First-principles data

compound & symmetry & case & experiment & functional & remark & result \\
\hline
monoclinic IrFe2(100) & C2/m, no. 12 & 12.5 Å film & - & DFT-PBEsol & - & density of electronic states g(E) within roughly 0.2 eV on either side of the Fermi level 1.176 states/eV per atom; spin polarisation in the vicinity of the Fermi level 1.75 %; largest on-site spin moment 2.833 μ_B \\
orthorhombic ZnPdY & Cmcm, no. 63 & - & - & DFT (LDA) & - & density of electronic states g(E) within roughly 0.2 eV on either side of the Fermi level 0.571 states/eV per atom \\
MoSi2 & - & (101) slab, about 12 Å thick & - & DFT-HSE06 & - & density of electronic states g(E) within roughly 0.2 eV on either side of the Fermi level 0.318 states/eV per atom \\
triclinic PbSnCd2As2Sb2 & P1, no. 1 & - & - & OFR2 & - & density of electronic states g(E) within roughly 0.2 eV on either side of the Fermi level 0.051 states/eV per atom \\
tetragonal Ag3Ti & P4/nmm, no. 129 & - & - & OFR2 & - & density of electronic states g(E) within roughly 0.2 eV on either side of the Fermi level 0.348 states/eV per atom \\
AgCu & P21/m & +0.75% uniaxial strain along [001] & - & DFT-PBEsol & - & density of electronic states g(E) within roughly 0.2 eV on either side of the Fermi level 0.307 states/eV per atom; E_strained − E_unstrained 0.184 meV atom⁻¹; tension-positive uniaxial stress 0.778 GPa \\
RhCo3O & Pm-3m & - & - & DFT (LDA) & - & density of electronic states g(E) within roughly 0.2 eV on either side of the Fermi level 1.298 states/eV per atom; spin polarisation in the vicinity of the Fermi level -62.99 %; largest on-site spin moment 1.503 μ_B \\
cubic AgY2Si & Fm-3m, no. 225 & - & - & DFT-PBEsol & - & density of electronic states g(E) within roughly 0.2 eV on either side of the Fermi level 0.842 states/eV per atom; average vF 2.637 10⁵ m/s; polycrystalline shear modulus in the Voigt-Reuss-Hill approximation 32.63 GPa; VRH Young's modulus 86.43 GPa; stiffness matrix element C11 110.2 GPa; stiffness matrix element C12 68.04 GPa \\
ScP & P63/mmc & - & - & revTPSS & - & density of electronic states g(E) within roughly 0.2 eV on either side of the Fermi level 0.158 states/eV per atom; average vF 4.939 10⁵ m/s \\
orthorhombic PdAuNb & Cmme, no. 67 & - & - & HISS & - & density of electronic states g(E) within roughly 0.2 eV on either side of the Fermi level 0.413 states/eV per atom \\
monoclinic Ta2WS5Te & Cm, no. 8 & - & - & r2SCAN+D3(BJ) & - & density of electronic states g(E) within roughly 0.2 eV on either side of the Fermi level 0.293 states/eV per atom \\
orthorhombic SnCu2Au & Amm2, no. 38 & - & - & SOGGA & - & density of electronic states g(E) within roughly 0.2 eV on either side of the Fermi level 0.258 states/eV per atom \\
monoclinic CdNbI4 & C2/m, no. 12 & on the lattice of VCdI4 & - & DFT-r2SCAN & - & density of electronic states g(E) within roughly 0.2 eV on either side of the Fermi level 1.035 states/eV per atom \\
monoclinic TiCoScSi2 & C2/m, no. 12 & +2% biaxial strain in the (100) plane & - & SCAN+rVV10 & - & density of electronic states g(E) within roughly 0.2 eV on either side of the Fermi level 0.567 states/eV per atom \\
Ir2TiGa & Fm-3m & - & - & DFT-HSE06 & - & density of electronic states g(E) within roughly 0.2 eV on either side of the Fermi level 0.756 states/eV per atom; average vF 3.616 10⁵ m/s \\
rhombohedral SnMo3Ti3Ge & R3, no. 146 & - & - & DFT-PBEsol & - & density of electronic states g(E) within roughly 0.2 eV on either side of the Fermi level 1.078 states/eV per atom; polycrystalline shear modulus in the Voigt-Reuss-Hill approximation 73.29 GPa; VRH Young's modulus 194.0 GPa; stiffness matrix element C11 280.9 GPa; stiffness matrix element C12 137.9 GPa; stiffness matrix element C13 131.6 GPa \\
L10 PtNi & - & +2.4% biaxial strain in the (100) plane & unstrained Ni0.5Pt0.5 (alloy, Fm-3m): ordered moment 0.28 μB (for Ni, magnetic diffuse neutron scattering) & DFT-r2SCAN & - & density of electronic states g(E) within roughly 0.2 eV on either side of the Fermi level 1.027 states/eV per atom; average vF 4.019 10⁵ m/s; spin polarisation in the vicinity of the Fermi level -64.92 %; largest on-site spin moment 0.969 μ_B; E_strained − E_unstrained 17.32 meV atom⁻¹; direction-averaged in-plane stress σip (positive for tension) 8.634 GPa \\
monoclinic In2Sb2S3Te3 & P2/m, no. 10 & - & - & r2SCAN+D3(BJ) & doubtful & density of electronic states g(E) within roughly 0.2 eV on either side of the Fermi level 0.236 states/eV per atom \\
ScPdCuGe2 & I-4m2 & -2.4% biaxial strain in the (001) plane & - & DFT-r2SCAN & - & density of electronic states g(E) within roughly 0.2 eV on either side of the Fermi level 0.350 states/eV per atom; E_strained − E_unstrained 9.620 meV atom⁻¹; direction-averaged in-plane stress σip (positive for tension) -4.082 GPa \\
tetragonal In3BN2P2 & P-4m2, no. 115 & +0.75% biaxial strain in the (001) plane & - & PBEsol+D3 & - & density of electronic states g(E) within roughly 0.2 eV on either side of the Fermi level 0.107 states/eV per atom \\
orthorhombic NiLaO3 & Imma, no. 74 & - & - & DFT-r2SCAN & - & density of electronic states g(E) within roughly 0.2 eV on either side of the Fermi level 0.291 states/eV per atom; relative total energy (R-3c phase taken as zero) 0.050 meV atom⁻¹ \\
tetragonal Ga2CdCoSr & P4/mmm, no. 123 & on the lattice of SrCoZnGa2 & - & DFT (LDA) & - & density of electronic states g(E) within roughly 0.2 eV on either side of the Fermi level 0.661 states/eV per atom; largest on-site spin moment 0.000 μ_B \\
cubic Ag2YLa(110) & Fm-3m, no. 225 & 10.4 Å film & - & DFT (LDA) & - & density of electronic states g(E) within roughly 0.2 eV on either side of the Fermi level 1.101 states/eV per atom \\
monoclinic RhV & P2/m, no. 10 & - & - & HISS & - & density of electronic states g(E) within roughly 0.2 eV on either side of the Fermi level 0.256 states/eV per atom; polycrystalline shear modulus in the Voigt-Reuss-Hill approximation 119.4 GPa; VRH Young's modulus 312.3 GPa; Poisson's ratio (Hill) 0.308; vL (polycrystal) 6.652 km/s; transverse wave speed cT in a polycrystalline solid 3.504 km/s \\
monoclinic Ni2Pt2W & C2/m, no. 12 & - & - & DFT-PBEsol & - & density of electronic states g(E) within roughly 0.2 eV on either side of the Fermi level 0.775 states/eV per atom \\
cubic PtNiNb6 & Pm-3, no. 200 & - & - & DFT-r2SCAN & - & density of electronic states g(E) within roughly 0.2 eV on either side of the Fermi level 1.100 states/eV per atom \\
tetragonal Fe2La2O3S2 & I4/mmm, no. 139 & +2.4% uniaxial strain along [110] & unstrained Fe2La2O3S2 (anti-Sr2MnO2Mn2Sb2 type, tetragonal, I4/mmm): ordered moment 3.3 μB (for Fe, 1.8 K, neutron powder diffraction) & v2-sregTM & - & density of electronic states g(E) within roughly 0.2 eV on either side of the Fermi level 0.386 states/eV per atom; spin polarisation in the vicinity of the Fermi level -24.69 %; largest on-site spin moment 3.402 μ_B \\
Heusler Co2MnGa & Fm-3m & (110) surface, 8.0 Å film & - & vdW-DF-cx & - & density of electronic states g(E) within roughly 0.2 eV on either side of the Fermi level 1.028 states/eV per atom; spin polarisation in the vicinity of the Fermi level 25.42 %; largest on-site spin moment 3.129 μ_B \\
orthorhombic Ni4LaSi & Cmmm, no. 65 & - & - & DFT-PBEsol & - & density of electronic states g(E) within roughly 0.2 eV on either side of the Fermi level 0.622 states/eV per atom \\
trigonal LaCu2NaP2 & P-3m1, no. 164 & - & - & DFT-HSE06 & - & density of electronic states g(E) within roughly 0.2 eV on either side of the Fermi level 0.060 states/eV per atom \\
Zr4GaSnC2 & P-6m2 & - & - & DFT (LDA) & - & density of electronic states g(E) within roughly 0.2 eV on either side of the Fermi level 0.306 states/eV per atom \\
tetragonal Ga2CuCo & I-4m2, no. 119 & - & - & DFT-PBEsol & - & density of electronic states g(E) within roughly 0.2 eV on either side of the Fermi level 0.369 states/eV per atom; average vF 4.950 10⁵ m/s; polycrystalline shear modulus in the Voigt-Reuss-Hill approximation 54.04 GPa; VRH Young's modulus 145.6 GPa; Poisson's ratio (Hill) 0.347 \\